Simulation summary

| Formula | Symmetry | Method | Atomic volume [Å³ per atom] | experiment |
|---|---|---|---|---|
| Ti$_2$NbIn | Fm-3m, no. 225 | r2SCAN meta-GGA | 18.1 | - |
| Ca$_6$Ni$_8$Zn$_{15}$ | Fm-3m, no. 225 | r2SCAN meta-GGA | 16.2 | - |
| ordered Zn$_{0.5}$Hg$_{0.5}$S$_{0.5}$Te$_{0.25}$Se$_{0.25}$ | Pm, no. 6 | DFT (PBE) | 26.7 | - |
| LaAcCrS$_4$ | I4mm, no. 107 | r2SCAN+rVV10 | 23.0 | - |
| Ag$_2$RuVO$_6$ | R-3, no. 148 | r2SCAN+U | 12.3 | - |
| Na$_2$SrGeO$_4$ | Cmc2$_1$, no. 36 | r2SCAN meta-GGA | 13.7 | - |
| Cs$_2$SnF$_6$ | P-3m1, no. 164 | r2SCAN+rVV10 | 18.6 | - |
| Tm$_3$Al$_2$ | P4$_2$/mnm, no. 136 | r2SCAN meta-GGA | 24.5 | - |
| SbBr2F | Pnma | r2SCAN+D4 | 29.0 | - |
| Zr$_2$AlC MAX phase | P6$_3$/mmc, no. 194 | DFT (PBEsol) | 17.0 | - |
| ordered Sn$_{0.25}$Si$_{0.75}$ | Fmm2, no. 42 | r2SCAN meta-GGA | 24.7 | - |
| Cu$_3$NbS$_4$ | I-42m, no. 121 | r2SCAN meta-GGA | 18.7 | Cu3NbS4 (P-43m): volume 20.80 Å³/atom (294 K, diffraction) |
| rhombohedral Ba$_2$BiTaO$_6$ | - | r2SCAN+rVV10 | 15.6 | - |
| tetragonal SrCdO₂ | P4/mmm | PET-OMAD-S (machine-learned potential) | 14.8 | - |
| double perovskite barium manganese tungstate | - | r2SCAN+U | 13.9 | - |
| AlSb | F-43m, no. 216 | DFT (PBEsol) | 29.3 | volume 28.86 Å³/atom (diffraction) |